| Formula | Space group | Case | measured | Method | Remark | Result |
|---|---|---|---|---|---|---|
| triclinic tungstia | P-1 | for T = 600 K | - | r²SCAN | - | lattice thermal conductivity κ_L in the a direction 4.8 W/m·K; LTC along the b-axis 3.8 W/m·K; lattice thermal conductivity κ_l in the c direction 3.1 W/m·K |
| trigonal Ba2C6N | P-3m1 | - | - | r²SCAN | - | calculated VBM–CBM gap 0.0 eV |
| orthorhombic strontium zincate | Pnma | under 12 GPa | SrZnO2 (Pnma) at ambient pressure: volume 13.90 Å³/atom (diffraction) | PET-MAD-S 1.6+D3(BJ) (machine-learned potential) | - | volume per atom 12 Å³ per atom |
| Cs2SnAs2S6 | P-3m1 | 119Sn Mössbauer spectrum | - | r²SCAN+rVV10 | - | Sn isomer shift δ (vs. CaSnO3 or SnO2) 1.26 mm/s; Sn quadrupole splitting 0.13 mm/s; V_zz(Sn) -1.62 ×10²¹ V/m²; EFG asymmetry parameter η at the Sn site 0.00 |
| tetragonal Ag6MgSb | P4/mmm | - | - | r²SCAN | - | magnitude of C_Q(Sb) 177 MHz; highest pure quadrupole resonance frequency of antimony 53.0 MHz |
| TlSe-type InGaSe2 | I4/mcm | - | - | r²SCAN+rVV10 | - | magnitude of C_Q(Ga) 5.41 MHz; highest pure quadrupole resonance frequency of gallium 2.70 MHz; V_zz(Se) -15.9 ×10²¹ V/m²; EFG asymmetry parameter η at the Se site 0.66 |
| trigonal Al6CuRu3 | P3m1 | - | - | LDA | - | average DOS within approximately ±0.2 eV of the Fermi level 0.487 states/eV per atom |
| tetragonal NiRuTa2 | I4/mmm | - | - | r²SCAN | - | imaginary part of the interband dielectric function at 3 eV 17; imaginary part of the interband dielectric function at 5 eV 11 |
| N-terminated diamond (001)/TaAl3 interface | - | - | - | r²SCAN with HSE06 band edges | this method failed its lab check | Φ_Bn 3.30 eV; Φ_Bp 2.00 eV |
| monoclinic Hf3Si4Zr | Pm | - | - | HSE06 | - | calculated VBM–CBM gap 0.0 eV |
| orthorhombic AlRh2Y2 | Immm | - | - | r²SCAN | - | compression modulus 112 GPa |
| rhombohedral double perovskite Ba2BiO6Ta | - | +1.2% shear deformation between [1-100] and [0001] | - | HSE06 | - | mean NN distance 2.167 Å; smallest first-neighbour distance of barium 2.690 Å; first-shell Ba bond distance (max.) 2.771 Å |
| orthorhombic As3EuNi5 | Cmcm | - | - | r²SCAN | - | elastic constant C11 216 GPa; elastic constant C12 75.1 GPa; elastic constant C13 106 GPa; elastic constant C22 257 GPa; elastic constant C23 100 GPa; elastic constant C33 208 GPa |
| triclinic Nb2S9 | P-1 | - | - | r²SCAN with spin–orbit coupling | The undoped crystal's own electrons and holes change the coefficient by 10 μV/K or more up to 10¹⁸ per cm³ at 900 K, and the second set's often at heavier doping and lower temperature too. Those values hang on the gap, and on giving electrons and holes the same relaxation time. r2SCAN usually makes a gap too narrow. HSE06 gives these bands a gap of 2.04 eV | Seebeck coefficient α at 600 K without doping -471 μV/K; Seebeck coefficient α at 900 K without doping -331 μV/K |
| tetragonal Ba2F6Mn | I4/mmm | - | - | r²SCAN+U | - | Néel transition temperature 41 K; T_MF 102 K; Weiss temperature -105 K; energy span of the magnon dispersion 10 meV; largest spin-wave velocity 4.7 km/s |
| triclinic sodium orthostannate | P-1 | - | - | r²SCAN | - | number of electrons in occupied 5s states per Sn atom 0.9; tin 5s band centre (filled states only, valence band top at zero) -6.92 eV; number of electrons in occupied 5p states per Sn atom 1.1; tin 5p band centre (filled states only, valence band top at zero) -2.20 eV; number of electrons in occupied 2p states per O atom 5.2; oxygen 2p band centre (filled states only, valence band top at zero) -0.90 eV |
| rhombohedral AsLa2Te | R-3m | -1% biaxial strain parallel to (11-20) | - | LDA | without LO-TO splitting | top zone-centre optical mode 190 cm^-1 |
| tetragonal CoRuSc4 | I422 | - | - | r²SCAN | metallic, and in good metals electrons carry most of the heat | B/G 3.85; longitudinal elastic wave velocity (v_l) 4.93 km/s; sound velocity v_T (shear mode) 2.16 km/s; v_m 2.44 km/s; θ_D 272 K; amorphous limit of the lattice thermal conductivity 0.72 W/m·K |
| orthorhombic ClCsK2Te | Cmcm | - | - | r²SCAN+rVV10 shifted to the HSE06 gap | - | n_∞ 1.79; clamped-ion dielectric permittivity ε(∞) 3.20; index of refraction at 589 nm 1.88; birefringence Δn at long wavelengths 0.031; Δn(589 nm) 0.039; optical absorption edge at 1 μm⁻¹ (direct transitions only) 2.92 eV |
| monoclinic AsBa6I3Se2 | C2/m | - | - | r²SCAN+rVV10 | - | partial DOS of Ba 5d states at E_F per eV and Ba atom 0.70; partial DOS of As 4s states at E_F per eV and As atom 0.001; partial DOS of As 4p states at E_F per eV and As atom 0.047; partial DOS of Se 4p states at E_F per eV and Se atom 0.028; partial DOS of I 5p states at E_F per eV and I atom 0.032 |
| Ca3SiO | Pnma | - | - | r²SCAN | - | density ρ 2.63 g/cm³; energy relative to the most stable decomposition products -26 meV/atom; cohesion energy 4.39 eV per atom |
| monoclinic Pt3Si | - | for T = 300 K | - | r²SCAN | metallic, and in good metals electrons carry most of the heat; the lattice part leaves out scattering by electrons, so may be too high | Wiedemann–Franz estimate of κ_e at T = 300 K 26 W/m·K; phonon thermal conductivity in the a direction inside one 100 nm grain 2.8 W/m·K; b-axis lattice thermal conductivity of a single 100 nm grain 1.6 W/m·K; phonon thermal conductivity in the c direction inside one 100 nm grain 2.5 W/m·K |
| PtCoO2 (0001) (R-3m)/LaInO3 (110) (Pnma) interface, lattice match 2 | - | - | - | r²SCAN+rVV10 | - | d_min (film–substrate) 1.97 Å; interface dipole 0.639 eV |
| BGa3Ge3H4Na4O12 sodalite | - | - | - | r²SCAN | - | elastic shear modulus 21.2 GPa; Young modulus 56.1 GPa; Poisson's ratio σ 0.32; density ρ 3.20 g/cm³; modulus of hydrostatic compression 53.4 GPa; A_U 0.52 |